formula  symmetry  method  spin moment of chromium [μ_B]  experiment
CuCrO2  R-3m  PBE+U  2.51  ordered moment 2.8 μB (for Cr, give or take 0.2, the largest moment of an elliptical helix, at 5 K, by neutron diffraction, on a single crystal)